DFT results

crystal; symmetry; case; method; result; lab value
PdAu₃Ga₆; P3m1; at 8 GPa; DFT (r2SCAN); "lattice parameter along the a axis 3.918 Å; c 12.89 Å; ρ 10.81 g/cm^3; avg. NN distance rNN 2.538 Å; shortest bond length from Pd to its first coordination sphere 2.482 Å; largest Pd–ligand distance in the first coordination shell 2.688 Å"; -
Ni₃Cu; C2/m; -; DFT (r2SCAN); "lattice parameter along the a axis 8.214 Å; unit cell dimension b 2.469 Å; c 4.294 Å"; -
CaB₂SiO₆; R3̄; gallium on the boron site, 7.14% Ga; DFT (r2SCAN); "lattice parameter along the a axis 4.649 Å; c 15.38 Å; ⟨d⟩ from the doped site to its 3 NNs 1.819 Å; volume change per atom 1.510 %"; -
β-tungsten; -; +2% uniaxial strain along [111]; DFT (r2SCAN); "lattice parameter along the a axis 5.072 Å; ρ 18.73 g/cm^3; avg. NN distance rNN 2.605 Å; shortest bond length from W to its first coordination sphere 2.536 Å; largest W–ligand distance in the first coordination shell 3.149 Å; mean transverse strain ε_trans -0.672 %"; "unstrained W (β (A15), Pm-3n): density 19 g/cm³; unstrained W (β (A15, Cr3Si type), Pm-3n): a = 5.05 Å (298 K, varies with preparation method)"
Na₃VB₆O₁₃; P2₁2₁2₁; -; r²SCAN0; "lattice parameter along the a axis 7.625 Å; unit cell dimension b 10.129 Å; c 12.417 Å"; a = 7.736, b = 10.188, c = 12.57 Å (273 K, diffraction, on the paper's own axes)
TaNbC₂; R3m; phosphorus on the carbon site (site 3 of 8), 12.5% P; DFT (r2SCAN); "lattice parameter along the a axis 3.182 Å; c 64.58 Å; ⟨d⟩ from the doped site to its 6 NNs 2.624 Å; volume change per atom 5.518 %"; -
Al₄AsSb₃; Amm2; -; DFT (r2SCAN); "lattice parameter along the a axis 4.285 Å; unit cell dimension b 8.572 Å; c 12.11 Å; ρ 4.091 g/cm^3; avg. NN distance rNN 2.577 Å; shortest bond length from Al to its first coordination sphere 2.512 Å"; -
Hf2Sn3S2Se8; P3m1; +4.5% biaxial strain in the (0001) plane; HSE06+D3; "lattice parameter along the a axis 3.923 Å; c 30.55 Å; ρ 5.748 g/cm^3; avg. NN distance rNN 2.692 Å; shortest bond length from Sn to its first coordination sphere 2.641 Å; largest Sn–ligand distance in the first coordination shell 2.730 Å"; -
SrNi₂P₂; I4/mmm; -1.2% biaxial strain in the (110) plane; DFT (r2SCAN); "lattice parameter along the a axis 3.886 Å; c 11.00 Å; ρ 5.340 g/cm^3; avg. NN distance rNN 2.418 Å; shortest bond length from P to its first coordination sphere 2.227 Å; largest P–ligand distance in the first coordination shell 2.227 Å"; -
Sc2PN; P4/mmm; at 3 GPa; DFT (r2SCAN); "lattice parameter along the a axis 3.470 Å; c 4.953 Å; ρ 3.756 g/cm^3; avg. NN distance rNN 2.454 Å; shortest bond length from N to its first coordination sphere 2.454 Å; largest N–ligand distance in the first coordination shell 2.477 Å"; -
orthorhombic barium iodide; -; -; vdW-DF-cx; "lattice parameter along the a axis 8.778 Å; unit cell dimension b 5.226 Å; c 10.606 Å"; a = 8.922, b = 5.304, c = 10.695 Å (quoted from Brackett et al., on the paper's own axes)
InAl₅PAs₅; Pmm2; -; DFT (r2SCAN); "lattice parameter along the a axis 4.034 Å; unit cell dimension b 4.043 Å; c 17.14 Å; ρ 3.893 g/cm^3; avg. NN distance rNN 2.455 Å; shortest bond length from P to its first coordination sphere 2.394 Å"; -
AuGa₂; Fm3̄m; -; DFT-PBE; lattice parameter along the a axis 6.210 Å; a = 6.06 Å (C1 (fluorite or antifluorite type))
CdZnS₂; P3m1; -2% biaxial strain in the (0001) plane; DFT-PBEsol; "lattice parameter along the a axis 3.859 Å; c 19.89 Å; ρ 4.698 g/cm^3; avg. NN distance rNN 2.371 Å; shortest bond length from S to its first coordination sphere 2.306 Å; largest S–ligand distance in the first coordination shell 2.501 Å"; -
MgBe₅S₂Te₄; P3m1; +3% uniaxial strain along [0001]; hybrid DFT (HSE06); "lattice parameter along the a axis 3.867 Å; c 19.95 Å; ρ 4.137 g/cm^3; avg. NN distance rNN 2.328 Å; shortest bond length from Te to its first coordination sphere 2.404 Å; largest Te–ligand distance in the first coordination shell 2.664 Å"; -
V2Pt3Zn; P4/mmm; -; DFT (r2SCAN); "lattice parameter along the a axis 2.729 Å; c 11.34 Å; ρ 14.81 g/cm^3; avg. NN distance rNN 2.682 Å; shortest bond length from Pt to its first coordination sphere 2.663 Å; largest Pt–ligand distance in the first coordination shell 2.729 Å"; -
NaYAg₂Cl₆; R3; at 6 GPa; hybrid DFT (HSE06); "lattice parameter along the a axis 6.686 Å; c 17.37 Å; ρ 4.002 g/cm^3; avg. NN distance rNN 2.564 Å; average distance from the Y site to its 6 nearest neighbors 2.585 Å"; -
CsPbTlCl₆; P312; -; DFT (r2SCAN); "lattice parameter along the a axis 7.255 Å; c 7.531 Å; ρ 3.663 g/cm^3; avg. NN distance rNN 2.748 Å"; -
CuInTe2; Pmn21; -; DFT (r2SCAN); "lattice parameter along the a axis 4.425 Å; unit cell dimension b 8.861 Å; c 6.212 Å; ρ 5.911 g/cm^3; avg. NN distance rNN 2.633 Å; mean nearest-neighbour (NN) distance of copper for a coordination number of 4 2.592 Å"; CuInTe2 (chalcopyrite, I-42d): density 6.1 g/cm³
Al7P2As3Bi2; R3m; -0.8% biaxial strain in the (0001) plane; DFT (r2SCAN); "lattice parameter along the a axis 4.063 Å; c 71.00 Å; ρ 4.384 g/cm^3; avg. NN distance rNN 2.467 Å; shortest bond length from P to its first coordination sphere 2.364 Å; largest P–ligand distance in the first coordination shell 2.449 Å"; -
In₂Al₂PSb₃; R3m; -; DFT (r2SCAN); "lattice parameter along the a axis 4.375 Å; c 43.14 Å; ρ 4.735 g/cm^3; avg. NN distance rNN 2.621 Å"; -
bertrandite (Be₄Si₂O₇(OH)₂); -; -; AM05; "lattice parameter along the a axis 8.760 Å; unit cell dimension b 15.338 Å; c 4.592 Å"; a = 8.713, b = 15.268, c = 4.568 Å (diffraction, on the paper's own axes)
rock-salt zirconium nitride; Fm3̄m; -; revPBE+D3; lattice parameter along the a axis 4.543 Å; a = 4.577 Å (fcc)
Fe3Al2Si4; Cmcm; -; HSEsol; "lattice parameter along the a axis 3.571 Å; unit cell dimension b 12.021 Å; c 9.890 Å"; a = 3.669, b = 12.385, c = 10.147 Å (293 K, diffraction, on the paper's own axes)